Calculated properties

1. calcium copper gallium silicide (Ca3CuGa3Si2) [P-62m]: r²SCAN mean imaginary dielectric constant ε₂ due to interband transitions at wavelengths of 800 to 2500 nm 28
2. Cd4FeOSe4 [I-4]: v2-sregTM computed electronic band gap 0.00 eV
3. CsZn4(BO3)(PO4)2 [P21/m]: r²SCAN abs(CQ) for B 2.51 MHz, position of the highest-frequency peak in the boron NQR spectrum 1.26 MHz, phosphorus electric field gradient (Vzz) 2.37 ×10²¹ V/m², EFG asymmetry parameter η at the P site 0.22
4. intermetallic La3ScMg2 [Cmmm]: r²SCAN mean atoms-in-molecules (AIM) basin volume for La 33.1 Å^3, mean atoms-in-molecules (AIM) basin volume for Sc 32.0 Å^3, mean atoms-in-molecules (AIM) basin volume for Mg 29.1 Å^3
5. zirconium molybdenum silicide (Zr3MoSi2) [Pmc21]: HSE06 DOS within ~0.4 eV of EF 0.515 states/eV per atom
6. anticotunnite caesium sulphide, electron carriers: r2SCAN with spin–orbit coupling thermopower at 600 K for a doping level of 1e+18 cm⁻³ -495 μV/K, thermopower at 600 K for a doping level of 1e+19 cm⁻³ -304 μV/K, thermopower at 600 K for a doping level of 1e+20 cm⁻³ -150 μV/K, thermopower at 600 K for a doping level of 1e+21 cm⁻³ -42 μV/K
7. intermetallic CuPd [P3m1]: LDA V/N 12.8 Å3/atom; vs experiment: CuPd (Pm-3m): volume 13.34 Å³/atom (diffraction)
8. zirconium selenide (Zr3Se4) [P63/m]: r2SCAN+rVV10 shear elastic modulus 37.7 GPa, E 94.5 GPa, Poisson's ratio (μ) 0.25, ρ 5.57 g/cm³, bulk modulus (K) 63.8 GPa, universal elastic anisotropy index 0.31
9. cesium potassium zirconium chloride (CsK2ZrCl8) [P2/m]: r2SCAN+rVV10 V/N 28.1 Å3/atom
10. indium aluminum phosphide (InAl2P3) [Cc]: r2SCAN+rVV10 magnetic moment 0.00 Bohr magnetons per atom
11. intermetallic HfCr4Ga3 [P4/mmm]: PET-OMat-S (machine-learned potential) heat of formation 0.09 eV per atom
12. cadmium palladium oxide (Cd6PdO8) [Fm-3m]: r²SCAN electron DOS mass mde 0.23 m₀, effective DOS Nc (T = 300 K) 2.7e+18 per cm³, energy difference between the first and second conduction bands 1.80 eV, effective mass of a hole (m*h) 1.1 m₀, effective hole mass for density of states calculations 2.3 m₀, effective density of states at the valence band edge at room temperature 9e+19 per cm³
13. C4H12CuN2O4 [P21/c], at p = 1 GPa: PBEsol+U+SOC magnetic moment 0.04 Bohr magnetons per atom
14. intermetallic Co4Rh [I4/m]: WC magnetic moment 1.52 Bohr magnetons per atom
15. nickel indium sulfide [Imma]: r²SCAN largest sphere-integrated spin magnetic moment 1.43 μB, E(best non-AM order) − E(best AM order) -31 meV per magnetic atom
16. Hg0.6875Mg0.3125Se0.9375Te0.0625/Hg0.5625Mg0.4375S0.6875Te0.3125 interface, coherently strained to (001)-oriented ZnTe: HSE06 with spin–orbit coupling Ec(Hg0.5625Mg0.4375S0.6875Te0.3125) - Ec(Hg0.6875Mg0.3125Se0.9375Te0.0625) 0.436 eV, Ev(Hg0.6875Mg0.3125Se0.9375Te0.0625) - Ev(Hg0.5625Mg0.4375S0.6875Te0.3125) 0.060 eV, computed band gap Eg of Hg0.6875Mg0.3125Se0.9375Te0.0625 0.635 eV, computed band gap Eg of Hg0.5625Mg0.4375S0.6875Te0.3125 1.132 eV
17. lithium thallium neptunium sulfide (Li2Tl3NpS6) [C2/m]: r²SCAN hull distance 155 meV atom⁻¹, cohesion energy 3.53 eV per atom, ρ 6.23 g/cm³
18. barium magnesium ruthenium oxide (Ba3MgRu2O9) [P63/mmc]: r²SCAN ρ 6.35 g/cm³, energy above the lowest-energy combination of other phases -78 meV atom⁻¹, cohesion energy 5.40 eV per atom
19. SrLaNi2As2 [P-3m1]: r²SCAN stiffness matrix element C11 162 GPa, stiffness matrix element C12 78.2 GPa, stiffness matrix element C13 46.2 GPa, stiffness matrix element C33 126 GPa, stiffness matrix element C44 41.6 GPa, stiffness matrix element C14 -5.4 GPa
20. silver magnesium sulfide (Ag5MgS4) [Immm]: r²SCAN N(EF) 0.38 per eV per atom
21. TlBaBr3 [Cmcm]: r2SCAN with spin–orbit coupling band gap Eg including spin-orbit coupling (r2SCAN) 3.70 eV
22. Zn2GaPN4 [I-4], ε_biax = +3% in the (001) plane, all other strains zero: HSE06 lowest zone-center optical phonon frequency (negative if imaginary) 167.8 cm⁻¹
23. Ba5Se4S [Immm], (010) slab, outermost layer Ba5Se4S, subsurface Ba5Se4S: r2SCAN+rVV10 computed band gap at the surface 2.15 eV
24. C6H4Cu2N2S2 [Ama2]: r2SCAN and r2SCAN+rVV10 max. EO coefficient rij 4.02 pm/V, maximum electro-optic figure of merit n³r 39.4 pm/V, maximum n³r/ε with ε along the applied field 7.71 pm/V